DFT results

CrCu₃ (space group I4/mmm, no. 139) by r2SCAN meta-GGA -> volume 12.4 Å³/atom
Na₂MgAlF₇ (space group Imma, no. 74) by r2SCAN meta-GGA -> volume 11.6 Å³/atom [observed: volume 11.64 Å³/atom (diffraction)]
NiAs-type scandium monotelluride by DFT-LDA -> volume 23.7 Å³/atom
stannite Cu₂HgSnTe₄ by r2SCAN meta-GGA -> volume 30.3 Å³/atom
Hf2TaO2N3 (space group Cmcm) by r2SCAN meta-GGA -> volume 13.5 Å³/atom
CuAu₃Ag₂In₄Sn₂ (space group Fmm2, no. 42) by DFT (PBEsol) -> volume 21.9 Å³/atom
lithium thioantimonate (space group P4̄3m, no. 215), (001) in-plane biaxial strain of +0.5% by r2SCAN+SOC -> volume 21.7 Å³/atom
ZnAlAsS (space group R3m, no. 160) by r2SCAN meta-GGA -> volume 21.3 Å³/atom